DFT results

GeInS3 (space group P-31m), at 300 kelvin by r2SCAN+rVV10 => frequency at which the normalised accumulated lattice thermal conductivity reaches 50% 39 cm⁻¹, frequency at which the normalised accumulated lattice thermal conductivity reaches 90% 101 cm⁻¹
AgCd3Cu2Mg2 (space group C222) by MS-B86bl => D(E) averaged from about 0.2 eV below to about 0.2 eV above EF 0.222 states/eV per atom
Bi3Mg2Sr2 (space group C2/m) by r2SCAN+rVV10 => electron effective mass m* 0.21 mₑ
a-(Al2O3)0.419(SiO2)0.529(Y2O3)0.051 by r2SCAN with HSE06's shift (remark: a learned potential made the glass) => calculated optical gap E_opt from Tauc extrapolation 6.25 eV, RI at 633 nm 1.618
tetragonal tungsten bronze Ba3O15Ta4Ti (space group P4/mbm) by r²SCAN => Bader volume averaged over Ba sites 22.2 Å3, Bader volume averaged over Ti sites 6.8 Å3, Bader volume averaged over Ta sites 9.0 Å3, Bader volume averaged over O sites 13.6 Å3
CdTe/HgxMg1−xTe (x = 0.125) heterostructure, coherently strained to (001)-oriented CdTe by HSE06 with spin–orbit coupling => Ec(Hg0.125Mg0.875Te) - Ec(CdTe) 0.730 eV, Ev(CdTe) - Ev(Hg0.125Mg0.875Te) 0.459 eV, calculated band gap of CdTe 1.266 eV, calculated band gap of Hg0.125Mg0.875Te 2.456 eV
IrLi3O4 (space group Cmmm) by AM05+SOC (remark: not the ground state) => D(E) averaged from about 0.2 eV below to about 0.2 eV above EF 0.530 states/eV per atom, largest atomic spin magnetic moment 0.024 μ_B
chalcostibite copper antimony disulfide (space group Pnma) by GLLB-SC => calculated min. direct gap 2.107 eV; vs lab value: smallest direct gap 1.45 eV (powder, diffuse reflectance)
AsNa3Se4 (space group I-43m) by r2SCAN+rVV10 => Se-site field-gradient asymmetry parameter 0.00
Cu8Ga3Sc (space group P3m1) by r²SCAN => Sc 3d electron count per atom (filled states) 1.9, occupied Sc 3d band center relative to the Fermi level -2.61 eV, Cu 3d electron count per atom (filled states) 9.7, occupied Cu 3d band center relative to the Fermi level -3.34 eV, Ga 4s electron count per atom (filled states) 1.3, occupied Ga 4s band center relative to the Fermi level -6.40 eV
Ti4WZn3 (space group P4/mmm) by r²SCAN => mean atomic volume 15.6 Å^3/atom
C10H8Cu2N8 (space group P2_1/c) by r2SCAN+rVV10 => H 1s electron count per atom (filled states) 0.6, band center ε_1s − E_VBM of occupied H states -7.29 eV
BiGa4Zn (space group C2/m) by r²SCAN => principal EFG component Vzz at the Zn site -1.28 ×10²¹ V/m², Zn-site field-gradient asymmetry parameter 0.97, magnitude of e²qQ/h at the Zn site 3.77 MHz, highest nuclear quadrupole resonance frequency of zinc 1.00 MHz, principal EFG component Vzz at the Bi site 9.10 ×10²¹ V/m², Bi-site field-gradient asymmetry parameter 0.81
Co2RuSc3 (space group P4/mmm) by r²SCAN => unscreened plasma energy of the conduction electrons 3.64 eV, unscreened plasma energy (minimum over polarisation directions) 2.65 eV, lowest plasmon excitation energy 12.70 eV, opaque-surface solar absorptance α_sol 47 %, T_lum (film thickness 10 nm) 26 %, hyperbolic window width 0.00 eV
TaO2(110) on top of La2SiO5(010) by r2SCAN+rVV10 (remark: this method failed a lab check: work of separation) => ideal work of separation 1.45 J m⁻²
Bi8Se9 (space group R-3m) by r2SCAN+rVV10 => density of states at the Fermi energy including spin-orbit interaction 0.09 per eV per atom
HoTl3(110) (space group Pm-3m), outermost layer HoTl, subsurface 2 Tl by r²SCAN => work function φ 3.51 eV
Cl6FeMg (space group R-3), ferromagnetic (10-10) planes stacked antiferromagnetically by SOGGA => net magnetization 0.00 Bohr magnetons per atom
In2S2Te (space group R3m) by r2SCAN+D3(BJ) => mean atomic volume 25.2 Å^3/atom
AcF8InNa2 (space group P2/m) by r²SCAN => electron effective mass m* 0.66 mₑ
Pt2Zr13 (space group P-1) by r²SCAN => DOS at the Fermi level 1.00 per eV per atom
MnNi5 (space group Cmmm) by r²SCAN => ωp 5.39 eV, r.m.s. Fermi speed 4.43 ×10⁵ m/s, ρ0 × λ 9.65 ×10⁻¹⁶ Ω m², lowest free-carrier plasma energy 5.20 eV, ωp,max 5.67 eV, resistivity scaling figure of merit ρλ for the best axis 8.81 ×10⁻¹⁶ Ω m²
FeGeMn (space group P-3m1) by r²SCAN => calculated E_gap 0.00 eV
CrMgO6Si2 (space group C2/c) by r2SCAN+U => Bader volume averaged over Mg sites 5.0 Å3, Bader volume averaged over Cr sites 9.8 Å3, Bader volume averaged over Si sites 2.8 Å3, Bader volume averaged over O sites 14.3 Å3
MoN4Sr3 (space group Pmn2_1) by r2SCAN shifted to the HSE06 gap => a-axis refractive index at 589 nm 2.40, n (E ∥ b, λ = 589 nm) 2.41, refractive index nc at 589 nm 2.35
ordered Hf0.5Zr0.5O2 (space group Pc), vacancy–W complex (VHf–WHf), alloy with ordered site occupancy by PBE0 (remark: some electrons of W_Hf–v_Hf(-7) may be the host's own; W_Hf–v_Hf(-7) may not be converged; W_Hf–v_Hf can rearrange into a lower defect; some electrons of W_Hf(-3) may be the host's own; v_Hf can rearrange into a lower defect; a level of W_Hf–v_Hf may be missing) => E_bind for W_Hf^3- + v_Hf^4- -> (W_Hf–v_Hf)^7- (positive means attraction) -1.04 eV
Ti6Mo5Ni (space group Cmmm) by r²SCAN => average QTAIM charge of Ti 1.11 e, average QTAIM charge of Mo -1.07 e, average QTAIM charge of Ni -1.32 e
CrMn2Ru5 (space group Cm) by r²SCAN => 3d-projected local density of states at the Fermi level per eV per chromium atom 0.81, 3d-projected local density of states at the Fermi level per eV per manganese atom 0.51, 4d-projected local density of states at the Fermi level per eV per ruthenium atom 0.90
Nb3O24Sc11 (space group P1), Sc self-interstitial (Sc_i) by r2SCAN with HSE06 band edges => free-to-bound emission linewidth at 300 K (hole capture in charge state +2) 0.67 eV
GeSeSnTe (space group P2_1/m) by LDA => mean atomic volume 26.4 Å^3/atom
Cs2S2TeTi (space group Cmcm) by r2SCAN+rVV10 => principal EFG component Vzz at the Cs site -5.65 ×10²¹ V/m², Cs-site field-gradient asymmetry parameter 0.91, magnitude of e²qQ/h at the Cs site 0.469 MHz, highest nuclear quadrupole resonance frequency of cesium 0.092 MHz, principal EFG component Vzz at the Ti site 3.97 ×10²¹ V/m², Ti-site field-gradient asymmetry parameter 0.28
O6PtY2Zn (space group P2_1/c), hole transport by r2SCAN with spin–orbit coupling => maximum power factor per unit relaxation time (PF/τ) at 300 K 9.2 ×10¹⁰ W/(m K² s), maximum power factor per unit relaxation time (PF/τ) at 600 K 14 ×10¹⁰ W/(m K² s), maximum power factor per unit relaxation time (PF/τ) at 900 K 14 ×10¹⁰ W/(m K² s)